{"compound": "Cs3K2ThP3", "space_group": "P-1", "method": "r2SCAN+rVV10", "atomic volume [Å3/atom]": 38.2}
{"compound": "Cs2GeH6", "space_group": "Fm-3m", "method": "r²SCAN", "atomic volume [Å3/atom]": 17.7}
{"compound": "NaBaRh", "space_group": "Cmcm", "method": "r2SCAN+rVV10", "atomic volume [Å3/atom]": 33.7}
{"compound": "W2CoB2", "space_group": "Immm", "system": "NM calculation", "method": "r²SCAN", "atomic volume [Å3/atom]": 10.2, "experiment": "W2CoB2 (Immm): volume = 10.26 Å³/atom (diffraction)"}
{"compound": "KYS2", "space_group": "R-3m", "method": "DFT-LDA", "atomic volume [Å3/atom]": 24.1, "experiment": "volume = 25.54 Å³/atom (293 K, diffraction)"}
{"compound": "B2AsBi", "space_group": "P-4m2", "method": "SCAN", "atomic volume [Å3/atom]": 16.9}
{"compound": "Li2CaGeO4 (lithium calcium germanate)", "space_group": "I-42m", "method": "PET-OMat-S (machine-learned potential)", "atomic volume [Å3/atom]": 11.3, "experiment": "volume = 10.89 Å³/atom (diffraction)"}
{"compound": "CsCu3CdF12", "space_group": "P2_13", "method": "r²SCAN", "atomic volume [Å3/atom]": 16.5}